At the r2SCAN meta-GGA level, the Ta-Pt-Ag compound TaPt2Ag (P4/mmm) shows a cell volume per atom of 16 Å³ per atom.

At the r2SCAN+rVV10 level, Sb10Se3 (R-3m) shows a cell volume per atom of 29 Å³ per atom.

At the r2SCAN+rVV10 level, the Ba-Pd-In-Bi compound Ba2Pd4InBi3 (P-4m2) shows a cell volume per atom of 26 Å³ per atom.

According to EAM (force field), the Fe-Ni compound FeNi5 (Cmmm) (+3% uniaxial strain along [001]) has a cell volume per atom of 11 Å³ per atom.

At the r2SCAN meta-GGA level, V2FeGe (Ama2) shows a cell volume per atom of 13 Å³ per atom.

According to r2SCAN meta-GGA, Mn3Pt4Cu (Pmmm) has a cell volume per atom of 14 Å³ per atom.

According to r2SCAN meta-GGA, La4SnGeN (Cmcm) has a cell volume per atom of 29 Å³ per atom.

At the PET-MAD-S 1.6 (machine-learned potential) level, wurtzite GaN (P63mc) shows a cell volume per atom of 11 Å³ per atom. Measurements on it find a volume of 11.52 Å³/atom (diffraction).

According to r2SCAN meta-GGA, zinc beryllium telluride (Zn3BeTe4) (I-42m) has a cell volume per atom of 27 Å³ per atom.

At the r2SCAN meta-GGA level, B2 ScMg shows a cell volume per atom of 23 Å³ per atom.

At the MACE-MPA-0 (machine-learned potential) level, strontium tin telluride (Sr4SnTe5) (I4/mmm) (+0.75% uniaxial strain along [001]) shows a cell volume per atom of 37 Å³ per atom.

At the r2SCAN+rVV10 level, rubidium manganese sulfide (Rb2Mn3S4) (Ibam) shows a cell volume per atom of 24 Å³ per atom.

According to r2SCAN meta-GGA, Ni4ZnGa3 (Im-3m) has a cell volume per atom of 12 Å³ per atom.

According to r2SCAN meta-GGA, copper mercury indium sulfide (Cu2HgIn2S5) (Cm) has a cell volume per atom of 22 Å³ per atom.

At the r2SCAN+rVV10 level, C11H8FeN4O7 (P-1) shows a cell volume per atom of 11 Å³ per atom.

At the DFT (PBEsol) level, the Sr-Au-In compound Sr2Au6In (Fm-3m) shows a cell volume per atom of 23 Å³ per atom.